Computed values

- LBO (LiB$_{3}$O$_{5}$) (Pna2$_{1}$): HSEsol a 8.323 Å, cell length b 7.300 Å, c 5.176 Å [experimental value: a = 8.501, b = 7.404, c = 5.211 Å (198 K, diffraction, on the paper's own axes)]
- Ti$_{5}$NbIn$_{4}$ (P4/mmm): r2SCAN with spin–orbit coupling anisotropy constant K 0.49 MJ/m³, E$_{MAE}$ 0.19 meV per magnetic atom, μ₀M_spin 0.08 T
- Co$_{2}$Ni (C2/m): HSE06 calculated bandgap 0.0 eV
- Ag2Cr2TiS6 (P-31m): r2SCAN S 3p electron count per atom (filled states) 4.7, VBM-referenced center of mass of the occupied S 3p partial DOS -3.31 eV
- Rb2AgBiCl6 (Fm-3m): PBEsol minimum optical phonon frequency ω$_{min}$ at the Γ point (imaginary modes negative) -51.24 cm^-1
- SrCaO$_{2}$ (P4/mmm): r2SCAN a 3.534 Å, c 4.993 Å
- VPd$_{3}$Cu$_{2}$ (P4/mmm): r2SCAN E$_{f}$ -0.2 eV/atom
- YBr3 (R-3), electrons: r2SCAN with spin–orbit coupling thermoelectric power (TEP) at 600 K with doping of 1e+18 per cubic centimetre -786 uV/K, thermoelectric power (TEP) at 600 K with doping of 1e+19 per cubic centimetre -588 uV/K, thermoelectric power (TEP) at 600 K with doping of 1e+20 per cubic centimetre -389 uV/K, thermoelectric power (TEP) at 600 K with doping of 1e+21 per cubic centimetre -191 uV/K
- Ba$_{2}$Sn (Pnma): HSE06 with spin–orbit coupling σ/τ at zero doping and T = 300 K 0.00080 ×10¹⁸ per Ω m s, σ/τ at zero doping and T = 600 K 0.081 ×10¹⁸ per Ω m s, σ/τ at zero doping and T = 900 K 0.49 ×10¹⁸ per Ω m s
- Cs$_{2}$HgI$_{4}$ (010) surface (P2$_{1}$/m), I-terminated, with Cs$_{2}$HgI$_{2}$ beneath: r2SCAN+rVV10 isotropic surface stress f (tensile positive) -0.1 N/m
- Au(111)/BeO(10−10) (wurtzite structure): r2SCAN+rVV10 interlayer distance at the interface 2.69 Å
- InSbS$_{4}$ (P2/m), electrons in the conduction band: r2SCAN with spin–orbit coupling (remark: The undoped crystal's own electrons and holes change the coefficient by 10 μV/K or more up to 10¹⁸ per cm³ at 600 K and up to 10¹⁹ at 900 K, and the second set's often at heavier doping and lower temperature too. Those values hang on the gap, and on giving electrons and holes the same relaxation time. r2SCAN usually makes a gap too narrow. HSE06 gives these bands a gap of 1.13 eV) thermoelectric power (TEP) at 300 K with doping of 1e+18 per cubic centimetre -487 uV/K, thermoelectric power (TEP) at 300 K with doping of 1e+19 per cubic centimetre -291 uV/K, thermoelectric power (TEP) at 300 K with doping of 1e+20 per cubic centimetre -111 uV/K, thermoelectric power (TEP) at 300 K with doping of 1e+21 per cubic centimetre -34 uV/K